First-principles data

| formula | space group | case | measured | method | mean atomic volume [Å3/atom] |
|---|---|---|---|---|---|
| intermetallic Rh₂CdIn₃ | Fmmm, no. 69 | - | - | PET-MAD-S 1.6 (machine-learned potential) | 21.1 |
| SiO₂ | C2/m, no. 12 | - | SiO2 (P3221): volume 12.57 Å³/atom (diffraction) | DFT (LDA) | 8.0 |
| K4Au2PBi | Amm2 | - | - | PET-OMAD-S (machine-learned potential) | 31.3 |
| CuBOSe | Cc, no. 9 | 6 GPa | - | PET-MAD-S 1.6 (machine-learned potential) | 12.1 |
| Mg₂TiN₂F₂ | R3̄m, no. 166 | - | - | DFT-r2SCAN | 10.7 |
| silver calcium tin chloride (Ag₂CaSnCl₆) | R3, no. 146 | - | - | vdW-DF3-opt2 | 26.0 |
| TiSeBr | P2₁/m, no. 11 | - | - | r2SCAN+rVV10 | 23.6 |
| Ti₄Nb₂CdB₁₀S₂ | P6̄m2, no. 187 | - | - | DFT-r2SCAN | 11.0 |
| CSe | Pnma | - | - | rVV10 | 25.6 |
| La3MnAlSe7 | P63 | - | - | r2SCAN+rVV10 | 25.6 |
| intermetallic CoRhCu₂Al₄ | Cmm2, no. 35 | - | - | PET-OMat-S (machine-learned potential) | 13.1 |
| LiSbSe₂ | R3̄m, no. 166 | - | - | PET-OMat-S (machine-learned potential) | 23.5 |